DFT results

| crystal | space group | system | functional | remark | result | measured |
|---|---|---|---|---|---|---|
| TiSnTe$_{4}$ | Cmc2$_{1}$ | - | PBEsol+DMFT | - | γ 0.894 mJ/(mol K²) | - |
| K$_{2}$PaI$_{8}$ | C2/m | - | r2SCAN+rVV10 | - | E above hull 76 meV atom⁻¹; cohesive energy 2.96 eV atom⁻¹; D(E$_{F}$) 0.22 per eV per atom; bare electronic specific heat coefficient γ 5.7 mJ/(mol K²); crystallographic density D$_{x}$ 4.05 g/cc; energy of formation including the spin-orbit interaction -1.111 eV atom⁻¹ | - |
| Ag$_{2}$CoAl$_{3}$ | P4/mmm | - | PBEsol+DMFT | - | γ 11.118 mJ/(mol K²) | - |
| HfTaB3 | Cmcm | - | r2SCAN | - | E above hull 18 meV atom⁻¹; cohesive energy 7.56 eV atom⁻¹; D(E$_{F}$) 0.14 per eV per atom; bare electronic specific heat coefficient γ 1.60 mJ/(mol K²); crystallographic density D$_{x}$ 12.51 g/cc; energy of formation including the spin-orbit interaction -0.981 eV atom⁻¹ | - |
| Pd$_{4}$Pt$_{4}$Au | I4/mmm | - | r2SCAN | - | E above hull 57 meV atom⁻¹; cohesive energy 4.72 eV atom⁻¹; D(E$_{F}$) 1.39 per eV per atom; bare electronic specific heat coefficient γ 29.43 mJ/(mol K²); crystallographic density D$_{x}$ 16.85 g/cc; energy of formation including the spin-orbit interaction -0.006 eV atom⁻¹ | - |
| Mg$_{4}$Rh$_{2}$In$_{3}$ | C2/m | - | r2SCAN | - | E above hull 17 meV atom⁻¹; cohesive energy 3.15 eV atom⁻¹; D(E$_{F}$) 0.43 per eV per atom; bare electronic specific heat coefficient γ 9.18 mJ/(mol K²); crystallographic density D$_{x}$ 6.09 g/cc | - |
| Co$_{3}$Al$_{3}$Si | R-3m | - | PBEsol+DMFT | - | γ 19.404 mJ/(mol K²) | - |
| CeZnSbO | P4/nmm | - | r2SCAN | - | E above hull 0.0 meV atom⁻¹; cohesive energy 4.59 eV atom⁻¹; D(E$_{F}$) 0.03 per eV per atom; bare electronic specific heat coefficient γ 0.28 mJ/(mol K²); crystallographic density D$_{x}$ 6.80 g/cc; energy of formation including the spin-orbit interaction -1.880 eV atom⁻¹ | - |
| chalcopyrite CuBS$_{2}$ | - | - | PET-OMAD-S (machine-learned potential) | - | α$_{V}$/3 (300 K) 7.031 ppm/°C; thermodynamic Grüneisen parameter γ$_{th}$ at room temperature 1.092; heat capacity C$_{p}$ at room temperature 78.44 J/(mol K); standard entropy at 298.15 K 81.60 J/(mol K) | - |
| Ca$_{2}$MgGa$_{3}$Al$_{4}$ | P-4m2 | - | r2SCAN | - | E above hull 44 meV atom⁻¹; cohesive energy 3.20 eV atom⁻¹; D(E$_{F}$) 0.22 per eV per atom; bare electronic specific heat coefficient γ 5.3 mJ/(mol K²); crystallographic density D$_{x}$ 3.39 g/cc | - |
| Y$_{8}$Sn$_{5}$P | I-4 | - | r2SCAN | - | E above hull 77 meV atom⁻¹; cohesive energy 4.72 eV atom⁻¹; D(E$_{F}$) 0.62 per eV per atom; bare electronic specific heat coefficient γ 20.3 mJ/(mol K²); crystallographic density D$_{x}$ 5.74 g/cc; energy of formation including the spin-orbit interaction -0.959 eV atom⁻¹ | - |
| Hf$_{4}$Be$_{2}$GeSiTe$_{2}$ | Imm2 | - | r2SCAN+rVV10, harmonic | - | phonon cutoff frequency from r2SCAN 623 1/cm; phonon entropy at 298 K calculated with r2SCAN 298 J/(mol K); largest-magnitude imaginary frequency in the r2SCAN phonon spectrum (shown as negative, 0 if none) 0 1/cm; RMS displacement of Ge along one axis at 0 K (r2SCAN) 0.0348 Å; Ge phonon band center from r2SCAN 219 1/cm; mean force constant of Ge (r2SCAN) 226 N/m | - |
| PdF$_{3}$ | P321 | - | r2SCAN | - | E above hull 69 meV atom⁻¹; cohesive energy 3.10 eV atom⁻¹; D(E$_{F}$) 0.23 per eV per atom; bare electronic specific heat coefficient γ 2.20 mJ/(mol K²); crystallographic density D$_{x}$ 4.77 g/cc | - |
| La$_{2}$Ir$_{5}$Ge$_{3}$ | Ibam | - | r2SCAN | - | E above hull 51 meV atom⁻¹; cohesive energy 6.25 eV atom⁻¹; D(E$_{F}$) 0.56 per eV per atom; bare electronic specific heat coefficient γ 13.3 mJ/(mol K²); crystallographic density D$_{x}$ 12.9 g/cc; energy of formation including the spin-orbit interaction -0.728 eV atom⁻¹ | - |
| SrMg2SbBi | P3m1 | - | PET-OMAD-S (machine-learned potential) | - | wavenumber of the lowest-lying optical phonon at the Brillouin zone centre (negative if imaginary) 63.70 1/cm; α$_{V}$/3 (300 K) 14.30 ppm/°C; linear thermal expansion coefficient perpendicular to the c axis at room temperature 7.485 ppm/°C; CTE ∥ c at room temperature 27.92 ppm/°C; thermodynamic Grüneisen parameter γ$_{th}$ at room temperature 1.170; heat capacity C$_{p}$ at room temperature 121.40 J/(mol K) | - |
| amorphous Ta$_{71}$N$_{29}$ | - | - | r2SCAN | a learned potential made the glass; some cells are partly ordered | vibrational entropy at room temperature 3.60 k_B per atom; zero point energy E$_{ZP}$ 45.5 meV atom⁻¹ | - |
| MgZrZn$_{2}$ | P4/mmm | - | r2SCAN | - | E above hull 62 meV atom⁻¹; cohesive energy 2.80 eV atom⁻¹; D(E$_{F}$) 0.50 per eV per atom; bare electronic specific heat coefficient γ 4.68 mJ/(mol K²); crystallographic density D$_{x}$ 5.78 g/cc | - |
| CaTiPt$_{2}$Al | I-4m2 | - | PBEsol+DMFT | - | γ 11.345 mJ/(mol K²) | - |
| ScRuPdAl | F-43m | - | r2SCAN | - | E above hull 48 meV atom⁻¹; cohesive energy 5.36 eV atom⁻¹; D(E$_{F}$) 0.18 per eV per atom; bare electronic specific heat coefficient γ 1.68 mJ/(mol K²); crystallographic density D$_{x}$ 7.67 g/cc | - |
| La$_{4}$P$_{3}$Se | Cmmm | - | r2SCAN+rVV10 | - | E above hull 0.0 meV atom⁻¹; cohesive energy 5.78 eV atom⁻¹; D(E$_{F}$) 0.25 per eV per atom; bare electronic specific heat coefficient γ 4.64 mJ/(mol K²); crystallographic density D$_{x}$ 5.45 g/cc | - |
| tetragonal BaMoO$_{4}$ | - | - | PET-OMAD-S (machine-learned potential) | - | α$_{V}$/3 (300 K) 14.05 ppm/°C; thermodynamic Grüneisen parameter γ$_{th}$ at room temperature 1.269; heat capacity C$_{p}$ at room temperature 119.16 J/(mol K); standard entropy at 298.15 K 153.66 J/(mol K) | linear thermal expansion coefficient = 8.53 10⁻⁶/K (powder, 298 to 1273 K, high-temperature X-ray diffraction), heat capacity = 118.4 J/(mol K) (298.15 K, low-temperature calorimetry), standard entropy = 144.3 J/(mol K) (298 K) |
| Co$_{3}$Ni$_{2}$ | R-3m | (10-11)-oriented surface, 4.2 Å slab | PBEsol+DMFT | - | γ 101.70 mJ/(mol K²) | - |
| Co$_{2}$Ag$_{2}$Ir$_{3}$ | Cm | biaxial ε$_{∥}$ = +1.6%, (001) plane | PBEsol+DMFT | - | γ 64.309 mJ/(mol K²) | - |
| V$_{4}$Co$_{2}$Si$_{5}$ | Ibam | - | r2SCAN | - | E above hull 66 meV atom⁻¹; cohesive energy 5.17 eV atom⁻¹; D(E$_{F}$) 0.44 per eV per atom; bare electronic specific heat coefficient γ 11.4 mJ/(mol K²); crystallographic density D$_{x}$ 5.76 g/cc | - |